Computed values

Task: estimate the r2SCAN result for Ta3C2 (R-3m).
Answer: electron-phonon resistivity at 300 K 14 μΩ cm

Q: What does r2SCAN give for CuAl (P6̄m2, hexagonal)?
A: The electron-phonon resistivity at 300 K is 7 μΩ cm.
Measurements on CuAl (body-centered orthorhombic) find a resistivity of 11.4 μΩ cm.

Q: What does r2SCAN give for fcc Pt?
A: The electron-phonon resistivity at 300 K is 11 μΩ cm.
In the lab, it shows a resistivity of 11 μΩ cm (fcc).

Q: What does r2SCAN give for NiTe (R-3m)?
A: The electron-phonon resistivity at 300 K is 24 μΩ cm.

Q: What does r2SCAN give for TaWNb2 (Fm-3m) (on the lattice of TaWMo2)?
A: The electron-phonon resistivity at 300 K is 8 μΩ cm.

Task: estimate the r2SCAN result for AcTe (Fm-3m).
Answer: electron-phonon resistivity at 300 K 31 μΩ cm

Q: What does PBEsol give for B2 RhMg?
A: The electron-phonon resistivity at 300 K is 5 μΩ cm.

Task: estimate the r2SCAN result for NaMgPd2 (P4/mmm).
Answer: electron-phonon resistivity at 300 K 3 μΩ cm

Q: What does PBEsol give for Ni₃PbBiS₂ (R3̄m, rhombohedral)?
A: The electron-phonon resistivity at 300 K is 17 μΩ cm.

Task: estimate the r2SCAN result for CaCd (Pm3̄m, cubic) (on the lattice of SrCd).
Answer: electron-phonon resistivity at 300 K 17 μΩ cm

Task: estimate the r2SCAN result for Al (Fm-3m).
Answer: electron-phonon resistivity at 300 K 2 μΩ cm
Experimentally, it has a resistivity of 2.65 μΩ cm (polycrystal, 293 K, handbook value).

Task: estimate the PBEsol result for LaZn₅ (P6/mmm, hexagonal).
Answer: electron-phonon resistivity at 300 K 30 μΩ cm